Crystal & Space group & Case & Theory & Remark & Result & experiment \\
\hline
tetragonal Ge2P2Sr & P4_2mc & V_Ge center, site multiplicity 4, Wyckoff letter e, coordinates 0.33 0.5 0.37 & HSE06 & - & (+2/+1) double donor level above the valence band 0.06 eV; (+2/+1) double donor level below the conduction band 1.06 eV; (+1/0) donor level above the valence band 0.18 eV; (+1/0) donor level below the conduction band 0.95 eV & - \\
rhombohedral sodium erbium selenide NaErSe2 & R-3m & temperature: 300 K & r2SCAN & - & phonon thermal conductivity along the a axis 4.3 W/mK; lattice thermal conductivity κl in the b direction 4.3 W/mK; c-axis lattice thermal conductivity 1.4 W/mK & - \\
Li2O & P42/mnm & holes & HSE06+SOC & - & (S²σ/τ)_max at room temperature 8.3 ×10¹⁰ W/(m K² s); (S²σ/τ)_max at T = 600 K 22 ×10¹⁰ W/(m K² s); (S²σ/τ)_max at T = 900 K 37 ×10¹⁰ W/(m K² s) & - \\
TmCuGe & P63/mmc & electrons & r2SCAN+SOC & The undoped crystal's own electrons and holes change the coefficient by 10 μV/K or more up to 10²¹ per cm³ at 300 K, up to 10²¹ at 600 K and up to 10²¹ at 900 K, and the second set's often at heavier doping and lower temperature too. Those values hang on the overlap, and on giving electrons and holes the same relaxation time. r2SCAN can close a real gap. In the DFT code and without spin-orbit coupling, HSE06 gives these bands no gap & thermopower at 600 K for a doping level of 1e+18 cm⁻³ -24 μV K⁻¹; thermopower at 600 K for a doping level of 1e+19 cm⁻³ -24 μV K⁻¹; thermopower at 600 K for a doping level of 1e+20 cm⁻³ -24 μV K⁻¹; thermopower at 600 K for a doping level of 1e+21 cm⁻³ -28 μV K⁻¹ & - \\
trigonal Hf2N2S & P-3m1 & N_i center & r2SCAN with HSE06 band edges & - & number of unpaired electrons in the +1 charge state 0.00; number of unpaired electrons in the 0 charge state 1; number of unpaired electrons in the -1 charge state 0.00; number of unpaired electrons in the -3 charge state 0.00 & - \\
rhombohedral magnesium mercury oxide MgHgO2 & R-3m & +1% uniaxial deformation along [1-100] & MACE-MPA-0 (machine-learned potential) & - & atomic volume 14 Å³/atom & - \\
monoclinic B6Ca2O11 & P2_1/c & vanadium replacing calcium, 4e site at (0.42, 0.16, 0.64), most favorable growth conditions for the defect & r2SCAN with HSE06 band edges & - & defect formation energy at the valence band maximum (q = +3) -2.51 eV; defect formation energy at the valence band maximum (q = +2) -2.28 eV; defect formation energy at the valence band maximum (q = +1) -1.70 eV; defect formation energy at the valence band maximum (q = 0) 0.93 eV; defect formation energy at the valence band maximum (q = -1) 7.07 eV; defect formation energy at the valence band maximum (q = -2) 12.60 eV & - \\
ZrS3 & P21/m & - & the study of doping limits (r2SCAN+rVV10, against HSE06's band edges) & - & E_CBM − E_pin for n-type doping -0.80 eV; EF − EV at the p-type doping limit -0.32 eV & - \\
trigonal cesium iron palladium fluoride CsFePdF6 & P312 & - & r2SCAN+U & - & ⟨q_Bader⟩(Cs) 0.96 e; ⟨q_Bader⟩(Fe) 2.13 e; ⟨q_Bader⟩(Pd) 1.32 e; ⟨q_Bader⟩(F) -0.73 e & - \\
orthorhombic HRhS2 & Pmn2_1 & two-dimensional structure, 2L & r2SCAN+D3(BJ) & - & cleaving energy 0.4 J/m2 & - \\
cubic calcium aluminum oxide Ca3AlO & Pm-3m & in the Ca3InO lattice & LDA & - & density of electronic states g(E) within roughly 0.2 eV on either side of the Fermi level 0.768 states/eV per atom & - \\
orthorhombic Cl12NiRb4Sb & Cmmm & - & r2SCAN+U+rVV10 & - & magnetic moment per atom 0.1 μB/atom & - \\
monoclinic SSeTe2Zn4 & Cm & -1.5% uniaxial deformation along [010] & r2SCAN & - & lowest Γ-point phonon frequency excluding acoustic modes (imaginary reported as negative) 49.93 cm-1 & - \\
L12 ScPt3 & Pm-3m & - & HSEsol & - & heat of formation -1.2 eV atom⁻¹ & formation enthalpy -380 kJ/mol \\
monoclinic Zr2Ni7 intermetallic & C2/m & - & r2SCAN & - & ħω_p (intraband, unscreened) 3.30 eV; minimum Drude plasma frequency over polarization directions 3.09 eV; lowest plasmon excitation energy 14.43 eV; plasmonic quality factor −ε1/ε2 at 633 nm 0.28; solar absorptance at zero transmittance 36 %; luminous transmittance of a 10 nm thick film 20 % & - \\
monoclinic sodium lanthanum neptunium telluride Na3La2NpTe6 & C2/m & - & r2SCAN+rVV10 & - & conduction-band effective mass 0.56 mₑ & - \\